Crystal	Space group	Functional	Remark	Computed min. direct gap [eV]	experimental value
TlC$_{19}$F$_5$	P3, no. 143	HSE06	-	0.09	-
ErSeI	Pmmn, no. 59	HSE06	4f levels left out	2.88	-
barium gold oxide (BaAu$_2$O$_4$)	Cmmm, no. 65	HSE06	-	3.34	-
Zn$_2$SiSe$_4$	I-4, no. 82	HSE06	-	2.77	-
pertechnetyl fluoride	P2$_1$/c, no. 14	HSE06	-	3.87	-
MgHSCl	Pmn2$_1$, no. 31	HSE06	-	4.91	-
Li$_5$(CN$_2$)N	P3m1, no. 156	HSE06	-	3.69	-
Ti$_2$O$_3$F$_2$	Pbam, no. 55	r2SCAN+rVV10	-	2.13	-
manganese(II) selenide	P-3m1, no. 164	r2SCAN+rVV10	-	1.93	MnSe (F-43m): band gap = 3.4 eV (film)
cesium tetrafluoroaluminate	P4/mmm, no. 123	HSE06	-	9.88	-
Ca3Sb2	I-43d	r2SCAN	-	1.44	-
cubic perovskite cesium magnesium fluoride	-	HSE06	-	9.12	-